{"compound": "AlSI", "space_group": "Pca21", "method": "G0W0@r2SCAN (with r2SCAN's spin-orbit coupling added)", "smallest direct bandgap in single-shot GW (G₀W₀) with spin–orbit effects [eV]": 4.88, "theoretical G0W0+SOC direct–fundamental gap difference [eV]": 0.02}
{"compound": "BaNa2Si4", "space_group": "Ima2", "method": "r²SCAN", "Ba 5p PDOS per atom integrated over occupied states": 6.0, "occupied Ba 5p band center relative to the valence band maximum [eV]": -13.40, "Si 3p PDOS per atom integrated over occupied states": 3.1, "occupied Si 3p band center relative to the valence band maximum [eV]": -2.19}
{"compound": "MnCmSe3", "space_group": "Cmcm", "method": "r²SCAN", "formation energy [eV/atom]": -1.39}
{"compound": "NbV5C3", "space_group": "C2/m", "system": "(110) surface", "method": "r2SCAN+rVV10", "surface formation energy [J m-2]": 3.27}
{"compound": "In2Te3", "space_group": "Imm2", "method": "r2SCAN+SOC", "remark": "The undoped crystal's own electrons and holes change the coefficient by 10 μV/K or more up to 10¹⁸ per cm³ at 600 K and up to 10¹⁹ at 900 K, and the second set's often at heavier doping and lower temperature too. Those values, of which some even have their sign reversed, hang on the gap, and on giving electrons and holes the same relaxation time. r2SCAN usually makes a gap too narrow. HSE06 gives these bands a gap of 0.86 eV", "S (undoped, τ ∝ 1/DOS, 300 K) [uV/K]": -917, "S (undoped, τ ∝ 1/DOS, 600 K) [uV/K]": -452, "S (undoped, τ ∝ 1/DOS, 900 K) [uV/K]": -303}
{"compound": "IrAu2Zn8", "space_group": "Immm", "method": "r²SCAN", "V/N [Å3/atom]": 15.2}
{"compound": "AlLuMgO4", "space_group": "Imma", "system": "+2% uniaxial strain along [010]", "method": "r2SCAN50", "theoretical minimum direct band gap [eV]": 8.311}
{"compound": "SnZn2Rb2Te4", "space_group": "C2/m", "method": "r2SCAN+rVV10", "ΔE_hull [meV per atom]": 20, "cohesion energy [eV/atom]": 2.80, "ρ [g/cm³]": 5.12, "formation energy with SOC [eV/atom]": -0.732}
{"compound": "RbAuI3", "space_group": "C2/m", "method": "optB88-vdW", "theoretical energy band gap [eV]": 0.51, "measured": "band gap 1.11 eV (distorted double perovskite, monoclinic, powder absorption spectroscopy)"}
{"compound": "CdMg2N2", "space_group": "I4/mmm", "method": "r²SCAN", "theoretical energy band gap [eV]": 1.59}
{"compound": "Zn2AuMgSe4", "space_group": "I-42m", "system": "+2.4% biaxial strain in the (001) plane", "method": "PET-OMAD-S (machine-learned potential)", "wavenumber of the lowest-lying optical phonon at the Brillouin zone centre (negative if imaginary) [cm⁻¹]": 40.05}
{"compound": "Zn4P6N12Se", "space_group": "I-43m", "system": "at 600 K", "method": "r²SCAN", "volumetric heat capacity at constant volume [MJ/(m³ K)]": 2.88, "3rd-order/2nd-order force ratio in percent for thermal displacements with classical statistics": 16}
{"compound": "struvite-type TlMgAsO4·6H2O", "method": "r²SCAN", "NLO coefficient d_powder [pm/V]": 1.10, "max. d_SHG (all polarizations parallel) [pm/V]": 2.04, "Miller's rule coefficient Δ [pm/V]": 0.255}
{"compound": "Mo3S4", "space_group": "P-1", "system": "neutral molybdenum monovacancy (V_{Mo}), site 2i at 0.29 0.5 0.01, Mo-rich", "method": "r²SCAN", "ΔEf [eV]": -0.04}
{"compound": "Sn3NO4F3", "space_group": "R3", "system": "at 10 GPa", "method": "PET-OMAD-S (machine-learned potential)", "V/N [Å3/atom]": 12.9}
{"compound": "Sc2ZrIr9", "space_group": "P4/mmm", "method": "PBEsol", "density of states within about 0.4 eV of the Fermi energy [states/eV per atom]": 0.882}